First-principles data

- Mg3ZnO4 [P-43m]: DFT-r2SCAN C_v(50 K) 14.4 J/(mol K), C_v(100 K) 48.0 J/(mol K), C_v(200 K) 111.2 J/(mol K), C_v(298 K) 147.2 J/(mol K), C_v(600 K) 184.0 J/(mol K), C_v(1000 K) 193.6 J/(mol K)
- monoclinic SrPt3Sb2 (strontium platinum antimonide) [C2/m]: DFT-r2SCAN E_hull 27 meV atom⁻¹, energy of cohesion 4.71 eV per atom, density of states at the Fermi energy 0.45 per eV per atom, bare electronic specific heat coefficient γ 6.42 mJ/(mol K²), D_calc 11.73 g cm⁻³, E_form (SOC) -0.688 eV per atom
- tetragonal intermetallic Ti2CrAl [P4/mmm]: DFT-r2SCAN E_hull 54 meV atom⁻¹, energy of cohesion 4.33 eV per atom, density of states at the Fermi energy 0.39 per eV per atom, bare electronic specific heat coefficient γ 3.68 mJ/(mol K²), D_calc 4.80 g cm⁻³
- tetragonal intermetallic PdCuGa2 [P4/mmm]: DFT-r2SCAN E_hull 98 meV atom⁻¹, energy of cohesion 3.71 eV per atom, density of states at the Fermi energy 0.27 per eV per atom, bare electronic specific heat coefficient γ 2.56 mJ/(mol K²), D_calc 9.21 g cm⁻³
- hexagonal Rb6MgS4 (rubidium magnesium sulfide) [P63mc]: r2SCAN+rVV10 S_vib(50 K) 82 J/(mol K), S_vib(100 K) 199 J/(mol K), S_vib(200 K) 359 J/(mol K), S_vib(298 K) 462 J/(mol K), S_vib(600 K) 649 J/(mol K), S_vib(1000 K) 789 J/(mol K)
- ScHfSb [P4/nmm]: r2SCAN, harmonic upper-to-lower edge frequency ratio of the lowest phonon band gap (r2SCAN, 1 if no gap) 1, zero-point energy (r2SCAN) 26.4 meV atom⁻¹, r²SCAN-calculated S_vib at 298 K 110.4 J/(mol K)
- hexagonal LaPt3Ge2 (lanthanum platinum germanide) [P63/mmc]: DFT-r2SCAN E_hull 90 meV atom⁻¹, energy of cohesion 5.64 eV per atom, density of states at the Fermi energy 0.45 per eV per atom, bare electronic specific heat coefficient γ 6.42 mJ/(mol K²), D_calc 12.8 g cm⁻³, E_form (SOC) -0.821 eV per atom
- rhombohedral K4Ce3MnSe8 (potassium cerium manganese selenide) [R-3m]: r2SCAN+rVV10 E_hull 26 meV atom⁻¹, energy of cohesion 4.38 eV per atom, density of states at the Fermi energy 0.89 per eV per atom, bare electronic specific heat coefficient γ 33.6 mJ/(mol K²), D_calc 4.46 g cm⁻³
- orthorhombic MnSn2S4 (manganese tin sulfide) [Imma]: DFT-r2SCAN E_hull 112 meV atom⁻¹, energy of cohesion 3.64 eV per atom, density of states at the Fermi energy 0.35 per eV per atom, bare electronic specific heat coefficient γ 5.81 mJ/(mol K²), D_calc 4.44 g cm⁻³, E_form (SOC) -0.553 eV per atom
- tetragonal intermetallic NbRuRhGa [I-4m2]: DFT-r2SCAN E_hull 55 meV atom⁻¹, energy of cohesion 5.83 eV per atom, density of states at the Fermi energy 0.29 per eV per atom, bare electronic specific heat coefficient γ 2.76 mJ/(mol K²), D_calc 10.34 g cm⁻³
- hexagonal intermetallic Sc3NiAl5 [P-62m]: PBEsol+DMFT γ_el 7.659 mJ/(mol K²)
- amorphous Ta71Ni18Ti11: DFT-r2SCAN (remark: a learned potential made the glass) S_vib(300 K) 4.57 k_B per atom, phonon zero-point energy 26.3 meV atom⁻¹
- tetragonal CuCd2GaTe4 (copper cadmium gallium telluride) [I-4]: r2SCAN, harmonic upper-to-lower edge frequency ratio of the lowest phonon band gap (r2SCAN, 1 if no gap) 1.15, zero-point energy (r2SCAN) 21.2 meV atom⁻¹, r²SCAN-calculated S_vib at 298 K 352.0 J/(mol K)
- amorphous 84.4SiO2–15.6B2O3 (mol%): r2SCAN+rVV10 (remark: a learned potential made the glass; the cells have voids) S_vib(300 K) 1.67 k_B per atom, phonon zero-point energy 111 meV atom⁻¹
- A15 V3Ga, under biaxial strain of -3% in the (001) plane: PBEsol+DMFT γ_el 16.824 mJ/(mol K²) [expt.: unstrained V3Ga (Pm-3n): Sommerfeld coefficient = 96.8 mJ/(mol K²)]
- RuAl2 [Fddd]: PET-OMAD-S (machine-learned potential) lowest optical phonon frequency at Γ (imaginary shown as negative) 124.2 cm-1, coefficient of linear expansion at 300 K averaged over the three principal axes 8.499 ×10⁻⁶ K⁻¹, mean Gruneisen parameter ⟨γ⟩ (300 K) 1.607, heat capacity C_p at 300 K 65.49 J/(mol K), absolute entropy at 298.15 K 66.99 J/(mol K) [expt.: heat capacity = 62.01 J/(mol K) (orthorhombic TiSi2 type, ceramic, 300 K, laser flash)]
- hexagonal EuCuP (europium copper phosphide) [P63/mmc]: DFT-r2SCAN S_vib(50 K) 11.4 J/(mol K), S_vib(100 K) 36.6 J/(mol K), S_vib(200 K) 76.8 J/(mol K), S_vib(298 K) 104.1 J/(mol K), S_vib(600 K) 154.5 J/(mol K), S_vib(1000 K) 192.3 J/(mol K)
- monoclinic Y2Sc2CBr4Cl [C2/m]: r2SCAN+rVV10 E_hull 19 meV atom⁻¹, energy of cohesion 4.94 eV per atom, density of states at the Fermi energy 0.35 per eV per atom, bare electronic specific heat coefficient γ 8.3 mJ/(mol K²), D_calc 4.47 g cm⁻³
- orthorhombic Y2TeSe2 [Immm]: r2SCAN+rVV10 C_v(50 K) 50.0 J/(mol K), C_v(100 K) 92.0 J/(mol K), C_v(200 K) 115.0 J/(mol K), C_v(298 K) 120.0 J/(mol K), C_v(600 K) 123.5 J/(mol K), C_v(1000 K) 124.5 J/(mol K)
- rhombohedral Ti3O (titanium oxide) [R-3c]: PBEsol+DMFT γ_el 5.496 mJ/(mol K²)
- tetragonal Zr2Si (zirconium silicide) [I4/mcm]: PET-OMAD-S (machine-learned potential) absolute entropy at 298.15 K 86.76 J/(mol K)
- hexagonal ScMn6AlGe5 (scandium manganese aluminum germanide) [P-6m2]: DFT-r2SCAN E_hull 26 meV atom⁻¹, energy of cohesion 3.86 eV per atom, density of states at the Fermi energy 0.44 per eV per atom, bare electronic specific heat coefficient γ 13.7 mJ/(mol K²), D_calc 6.68 g cm⁻³
- rhombohedral Cr2Pd2C (chromium palladium carbide) [R-3m]: PBEsol+DMFT γ_el 16.965 mJ/(mol K²)
- monoclinic In2AlF6 (indium aluminum fluoride) [C2/m]: DFT-r2SCAN E_hull 17 meV atom⁻¹, energy of cohesion 4.47 eV per atom, density of states at the Fermi energy 0.05 per eV per atom, bare electronic specific heat coefficient γ 1.08 mJ/(mol K²), D_calc 4.95 g cm⁻³
- tetragonal intermetallic MgPd2Au [P4/mmm]: DFT-r2SCAN E_hull 0.0 meV atom⁻¹, energy of cohesion 3.87 eV per atom, density of states at the Fermi energy 0.43 per eV per atom, bare electronic specific heat coefficient γ 4.04 mJ/(mol K²), D_calc 11.39 g cm⁻³, E_form (SOC) -0.546 eV per atom
- tetragonal Ba2IrZnN (barium iridium zinc nitride) [P4/mmm]: r2SCAN+rVV10 E_hull 47 meV atom⁻¹, energy of cohesion 4.21 eV per atom, density of states at the Fermi energy 0.44 per eV per atom, bare electronic specific heat coefficient γ 5.20 mJ/(mol K²), D_calc 7.28 g cm⁻³, E_form (SOC) -0.494 eV per atom
- tetragonal intermetallic ScTiCu4 [P4/mmm]: DFT-r2SCAN E_hull 15 meV atom⁻¹, energy of cohesion 4.23 eV per atom, density of states at the Fermi energy 0.26 per eV per atom, bare electronic specific heat coefficient γ 3.66 mJ/(mol K²), D_calc 6.88 g cm⁻³
- La2Fe2Sn2C [C2/m]: DFT-r2SCAN E_hull 102 meV atom⁻¹, energy of cohesion 4.90 eV per atom, density of states at the Fermi energy 0.17 per eV per atom, bare electronic specific heat coefficient γ 2.80 mJ/(mol K²), D_calc 7.00 g cm⁻³, E_form (SOC) -0.425 eV per atom
- orthorhombic WV3N4 (tungsten vanadium nitride) [Pmm2]: PBEsol+DMFT γ_el 7.672 mJ/(mol K²)
- α-quartz SiO2 [P3221]: DFT-PBEsol α_⊥c(300 K) 15.38 ×10⁻⁶ K⁻¹, mean Gruneisen parameter ⟨γ⟩ (300 K) 0.663, heat capacity C_p at 300 K 45.60 J/(mol K), absolute entropy at 298.15 K 44.10 J/(mol K) [expt.: linear thermal expansion coefficient = 13.3 10⁻⁶/K (quartz, in the basal plane, 273 to 373 K), Grüneisen parameter = 0.7 (α, hexagonal, high-temperature value, thermal expansion), heat capacity = 44.43 J/(mol K) (alpha, 298 K), standard entropy = 41.5 J/(mol K) (α-quartz, 298.15 K)]
- RbC4O2N2H3S [C2/m]: DFT-r2SCAN S_vib(50 K) 32 J/(mol K), S_vib(100 K) 78 J/(mol K), S_vib(200 K) 147 J/(mol K), S_vib(298 K) 202 J/(mol K), S_vib(600 K) 334 J/(mol K), S_vib(1000 K) 462 J/(mol K)
- tetragonal intermetallic Mo4Ir5Zn [P4/mmm]: DFT-r2SCAN E_hull 16 meV atom⁻¹, energy of cohesion 6.28 eV per atom, density of states at the Fermi energy 0.47 per eV per atom, bare electronic specific heat coefficient γ 11.0 mJ/(mol K²), D_calc 16.1 g cm⁻³, E_form (SOC) -0.316 eV per atom